CdHgTe2 (space group P3m1) was studied in PET-OMAD-S (machine-learned potential), where its V/N equals 34.4 Å³/atom.
ZrCl4 (space group Pca21, no. 29) was studied in r2SCAN+rVV10, where its V/N equals 27.1 Å³/atom. In the lab, ZrCl4 (P2/c) shows a volume of 27.82 Å³/atom (diffraction).
Na2ZnTe2 (space group Ibam, no. 72) was studied in r2SCAN+rVV10, where its V/N equals 28.2 Å³/atom.
Within r2SCAN, Cu(OH)F (space group P21/c, no. 14) is found to have a V/N of 9.0 Å³/atom. In the lab, it shows a volume of 9.87 Å³/atom (diffraction).
Within SevenNet-0 (machine-learned potential), rock-salt NbC (space group Fm-3m, no. 225) (under uniaxial strain of -0.75% in the [001] direction) is found to have a V/N of 11.4 Å³/atom. Experiment gives unstrained NbC (Fm-3m) a volume of 11.16 Å³/atom (diffraction).
Within r2SCAN, Rb2RhH5 (space group Cmcm) is found to have a V/N of 19.8 Å³/atom.
Within PET-OMAD-S (machine-learned potential), CaBa3 (space group Pm-3m) is found to have a V/N of 53.9 Å³/atom.
Within r2SCAN, LiMn2NI2 (space group I4mm, no. 107) is found to have a V/N of 22.9 Å³/atom.
CsCaInSe3 (space group Cmcm, no. 63) was studied in PBE, where its V/N equals 34.9 Å³/atom.
HoZrO3 (space group Pnma, no. 62) was studied in r2SCAN, where its V/N equals 12.6 Å³/atom.
Within r2SCAN+rVV10, SrTh2O2N2 (space group R-3m, no. 166) is found to have a V/N of 16.5 Å³/atom.
RbCuCoF7 (space group P21, no. 4) was studied in r2SCAN+U, where its V/N equals 13.6 Å³/atom.
Within PBE+D3(BJ), InGaSe2 (space group R3m, no. 160) (under uniaxial strain of +1.2% in the [11-20] direction) is found to have a V/N of 26.8 Å³/atom.
NH4GaF3 (space group Fm-3m) was studied in r2SCAN+D4, where its V/N equals 9.4 Å³/atom.
Ta2Mo3 (space group R-3m, no. 166) was studied in optB88-vdW, where its V/N equals 16.7 Å³/atom.
Within PBEsol, SrZn2As2 (space group P-3m1, no. 164) is found to have a V/N of 21.9 Å³/atom.
normal spinel MgAl2O4 (biaxially strained by -3% in the (001) plane) was studied in TPSS, where its V/N equals 9.3 Å³/atom. Experimentally, unstrained MgAl2O4 (Fd-3m) has a volume of 9.87 Å³/atom (diffraction).
cubic BAs (at 2.5 gigapascals) was studied in GFN1-xTB (tight binding), where its V/N equals 12.9 Å³/atom. In experiments on BAs (F-43m) at ambient pressure, the volume is 13.63 Å³/atom (diffraction).
HfWC2 (space group P63/mmc) was studied in r2SCAN, where its V/N equals 11.2 Å³/atom.
Within r2SCAN+D3, 1T-TiTe2 (space group P-3m1) is found to have a V/N of 27.0 Å³/atom. Experiment gives TiTe2 (P-3m1) a volume of 26.76 Å³/atom (diffraction).
Within MACE-MPA-0 (machine-learned potential), C54 TiSi2 (under uniaxial strain of +0.75% in the [010] direction) is found to have a V/N of 14.1 Å³/atom. In the lab, unstrained TiSi2 (Fddd) shows a volume of 14.14 Å³/atom (diffraction).
Within r2SCAN, Li2CN2 (space group I4/mmm) is found to have a V/N of 9.5 Å³/atom.
sulvanite-type Cu3TaS4 was studied in r2SCAN, where its V/N equals 20.7 Å³/atom.
La6Mn4P4O7 (space group Pccm, no. 49) was studied in r2SCAN, where its V/N equals 18.4 Å³/atom.